HSE06 predicts that monoclinic HgCuTl2Cl6 [#12] has a calculated band gap of 2.4 eV.
r2SCAN gives ZrFe4Al [F-43m] a calculated band gap of 0.0 eV.
HSE06 gives rhombohedral Al4In4NAs7 [#160] a mean atomic volume of 24 Å³ per atom.
r²SCAN+rVV10 gives Fm-3m Ag(111) on P-3m1 Ho2O2Se(0001) a d_min (film–substrate) of 2.54 angstrom and an interface dipole potential step ΔV of 0.983 eV.
Experimentally, unstrained Mg3N2 (anti-bixbyite, Ia-3) has a band gap of 2.8 eV. HSE06 predicts that anti-La2O3-type Mg3N2 (biaxial ε_∥ = +3%, (11-20) plane) has a calculated band gap of 2.5 eV.
r2SCAN gives trigonal Sn2Ru3Sc [#164] a spectral reflectance R(λ) at 450 nm of 44 %, a spectral reflectance R(λ) at 550 nm of 46 %, a spectral reflectance R(λ) at 633 nm of 47 % and a spectral reflectance R(λ) at 650 nm of 46 %.
r2SCAN gives tetragonal Ga3Pt4Sr2As [#115] a first-neighbor distance r(Pt–Ga) of 2.53 angstrom, a first-neighbor distance r(Pt–As) of 2.54 angstrom and a first-neighbor distance r(Sr–Ga) of 3.33 angstrom.
r2SCAN predicts that orthorhombic Pd4La3P4 [#71] has a product of resistivity and electron mean free path along the least favourable axis of 138 ×10⁻¹⁶ Ω m².
Experiment gives unstrained CdTe (F-43m) a volume of 34.01 Å³/atom (diffraction). PET-OMat-S (machine-learned potential) predicts that CdTe (uniaxial [001] strain of +2%) has a mean atomic volume of 37 Å³ per atom.
r²SCAN+rVV10 gives TaMo2Se6 [C2/m] an abs. cross section per particle volume (small sphere in water, 400–700 nm) of 8.7 μm²/μm³ and an abs. cross section per particle volume (small sphere in water, 700–1350 nm) of 4.6 μm²/μm³.
r2SCAN gives Bi4CrS7 [C2/m] a formation energy per atom of -0.5 eV/atom.
Experimentally, BaS (Fm-3m) has a zone-centre LO phonon of 246 cm⁻¹. r²SCAN+rVV10 gives BaS [Pm-3m] (remark: has imaginary modes) a softest phonon mode frequency (negative if unstable) of -15 cm-1, an ω_max of 256 cm-1 and a maximum longitudinal phonon frequency at the Gamma point of 256 cm-1.
HISS gives rhombohedral In4BNP4 [#160] an effective mass of electrons of 0.13 m0.
r2SCAN gives the B interstitial in orthorhombic Ag3Pd24Ca5 [#35] (remark: sensitive to the k-mesh) an interstitial boron binding energy of 2.02 eV.
PET-MAD-S 1.6 (machine-learned potential) gives a neutral S vacancy (site 4 of 5) in a sheet of NbW2S5Te (27-atom cell, from the pure elements) a formation energy E_f of 3.4 eV.
r2SCAN gives a-Zr0.74Ir0.26 (remark: a learned potential made the glass; not converged) a Seebeck coefficient (300 K) of 3.2 μV K⁻¹.